DFT results

Formula	Space group	System	experiment	Method	Remark	Result
Ga8Al	P-1	-	-	r2SCAN	-	states at the Fermi level per eV per atom of its element (Ga 4s) 0.087; states at the Fermi level per eV per atom of its element (Ga 4p) 0.25; states at the Fermi level per eV per atom of its element (Al 3p) 0.19
CsKHfO3	Cmcm	-	-	r2SCAN	has imaginary modes	most imaginary phonon frequency -30 cm-1; highest phonon frequency 732 cm-1; highest longitudinal phonon frequency at gamma 732 cm-1
NaGdTe4	P4/nbm	-	-	r2SCAN+rVV10	-	field gradient Vzz (Na) 0.076 ×10²¹ V/m²; field gradient's asymmetry (Na) 0.02; quadrupole coupling size (Na) 0.190 MHz; highest NQR line (Na) 0.095 MHz; field gradient Vzz (Gd) 2.98 ×10²¹ V/m²; field gradient's asymmetry (Gd) 0.01
ThS	P63/mmc	(10-11) surface	-	r2SCAN	-	surface energy 1.11 J/m2
amorphous (Ga2O3)0.42(In2O3)0.261(WO3)0.319	-	-	-	r2SCAN+rVV10	a learned potential made the glass; this method failed its lab check; its conductivities tend to be low	Allen-Feldman thermal conductivity (100 K) 0.401 W/(m K); Allen-Feldman thermal conductivity (150 K) 0.519 W/(m K); Allen-Feldman thermal conductivity (200 K) 0.597 W/(m K); Allen-Feldman thermal conductivity (250 K) 0.650 W/(m K); Allen-Feldman thermal conductivity (400 K) 0.737 W/(m K); Allen-Feldman thermal conductivity (500 K) 0.765 W/(m K)
BiO2	C2/c	-	band gap 2.0 eV (powder)	HSE06	-	calculated band gap 2.35 eV
ordered CdTe0.5Se0.5	P-4m2	-	-	r2SCAN+rVV10 and r2SCAN	-	elastic constant (C11) 71.8 GPa; elastic constant (C12) 30.5 GPa; elastic constant (C13) 42.6 GPa; elastic constant (C33) 57.4 GPa; elastic constant (C44) 19.4 GPa; elastic constant (C66) 8.1 GPa
C20H14O2	P-1	H vacancy, site 2i at 0.46 0.85 0.29, in equilibrium with the phases into which the crystal would decompose	-	r2SCAN+rVV10 with HSE06 band edges	-	formation energy with Fermi level at valence band top (charge +1) 0.91 eV; formation energy with Fermi level at valence band top (charge 0) 1.86 eV; formation energy with Fermi level at valence band top (charge -1) 5.00 eV
Sr3Mg3Ag8	Immm	-	-	r2SCAN	-	absorption of a small sphere in water (400 to 700 nm) 26 μm²/μm³; absorption of a small sphere in water (700 to 1350 nm) 3.1 μm²/μm³
Ba2Ni2Sn2N	C2/m	-	-	r2SCAN	-	formation energy -0.57 eV/atom
BiAlO3	Pmc21	at 300 K	-	r2SCAN	-	median speed (heat carriers along the worst direction) 2.0 km/s; median lifetime (heat carriers along the worst direction) 6.7 ps
Fe2Pd3Ni3	Pmmm	-1% biaxial strain in the (001) plane	-	PBEsol	-	energy relative to the unstrained cell 2.191 meV/atom; mean in-plane stress, positive in tension -2.690 GPa
Zr4CoAg	P4/mmm	-	-	r2SCAN	-	log moment slope with log volume 1.21; hydrostatic bulk modulus 111 GPa
Nb2Fe3Ir	P63/mmc	-	-	r2SCAN	-	unscreened plasma energy of free electrons 2.14 eV; lowest plasmon 20.58 eV; plasmonic quality −ε1/ε2 at 633 nm 0.10; sunlight absorbed by an opaque piece 36 %; daylight through a 10 nm film 17 %; width of hyperbolic range 0.00 eV
LuFe2CrO6	P1	-	-	r2SCAN+U	-	net magnetic moment 0.12 μB/atom
Au2Sn2Sb	Cmc21	Pb substituting for Sn (next to 3 Au and 1 Sb), 1 in 12	-	HSE06	doubtful: it includes the strain energy of another functional's geometry	substitution energy 0.09 eV
Ba2Pd(PO4)2	C2/m	-	-	r2SCAN	-	hole Frohlich coupling 10.4; mean longitudinal polar phonon 46 meV
Ba2Cu(PO4)2	C2/m	at 600 K	-	r2SCAN	-	lattice thermal conductivity 1.6 W/(m K); isotopically pure lattice thermal conductivity 1.6 W/(m K); lattice thermal conductivity in 100 nm grains 1.4 W/(m K); lattice thermal diffusivity 0.70 mm²/s; isochoric heat capacity 2.29 MJ/(m³ K); heat capacity weighted anharmonic linewidth percent of frequency 5.5
KZnSb	P-6m2	-	-	r2SCAN+rVV10 and r2SCAN	signs depend on the cell's orientation	piezoelectric strain coefficient (d22) -2.6 pC/N
C6H18B3Cl6N3Ge3	R3c	-	-	LDA	doubtful: it includes the strain energy of another functional's geometry	formation energy -0.57 eV/atom
FrCuO2	Cmcm	-	-	r2SCAN	-	hole mass (along c) 1.5 m_e; hole mass (along a) 4.1 m_e; hole mass (along b) 6.8 m_e
TcBr4	P2/c	-	-	r2SCAN+rVV10	-	energy above hull 0.0 meV/atom; cohesive energy 3.08 eV/atom; density 4.82 g/cm³
NiRh8	I4/mmm	-	-	r2SCAN	-	nearest neighbours (Rh–Rh) 2.65 Å; nearest neighbours (Ni–Rh) 2.66 Å
Sr2In2O5(010) slab	C2/m	Sr2In2O5 termination above Sr2In2O5, from the bulk band edges	-	r2SCAN	-	surface electron affinity 2.37 eV
NaCrP2S7	C2	-	-	r2SCAN	-	field gradient Vzz (Na) -0.60 ×10²¹ V/m²; field gradient's asymmetry (Na) 0.33; quadrupole coupling size (Na) 1.51 MHz; highest NQR line (Na) 0.771 MHz; field gradient Vzz (Cr) -1.26 ×10²¹ V/m²; field gradient's asymmetry (Cr) 0.00
PdTi3Te6	R-3	-	-	r2SCAN	-	unscreened plasma energy of free electrons 2.41 eV; least unscreened plasma energy over polarisations 2.31 eV; lowest plasmon 17.63 eV; sunlight absorbed by an opaque piece 53 %; daylight through a 10 nm film 34 %; width of hyperbolic range 0.00 eV
InCl3	C2/m	free carriers (electrons)	-	r2SCAN + SOC	-	Seebeck coefficient at 300 K (doping 1e+18 per cm³) -416 μV/K; Seebeck coefficient at 300 K (doping 1e+19 per cm³) -225 μV/K; Seebeck coefficient at 300 K (doping 1e+20 per cm³) -77 μV/K; Seebeck coefficient at 300 K (doping 1e+21 per cm³) -50 μV/K
BaAgScSe3	P21/m	Ba-on-Ag antisite defect, in the growth that favours it most	-	r2SCAN+rVV10 with HSE06 band edges	-	formation energy with Fermi level in mid gap 3.36 eV
spinel Lu2MgS4	-	-	-	HSE06	-	calculated least direct gap 2.88 eV
AgAlO2 (11-20) (P63/mmc) on top of AlN (10-10) (P63mc)	-	-	-	r2SCAN+rVV10 with HSE06 band edges	-	valence offset (film less substrate) 0.12 eV; conduction offset (film less substrate) -2.64 eV
Ir4InB4	P42/n	-	-	r2SCAN	-	states at Fermi level with spin-orbit coupling 0.19 per eV per atom
Eu2YbCoC4	C2/m	-	-	r2SCAN	-	electrons per atom (filled shells, Eu 5d) 1.5; band centre from the Fermi level (filled shells, Eu 5d) -3.40 eV; electrons per atom (filled shells, Eu 4f) 6.8; band centre from the Fermi level (filled shells, Eu 4f) -0.38 eV; electrons per atom (filled shells, Yb 5d) 1.7; band centre from the Fermi level (filled shells, Yb 5d) -3.30 eV